Simulation summary

CdCl2-type CdBr2, under uniaxial strain of +3% in the [11-20] direction; HSE06@PBE; computed minimum direct band gap 3.856 eV; vs measured: unstrained CdBr2 (R-3m): optical gap 4.96 eV (lowest exciton absorption band)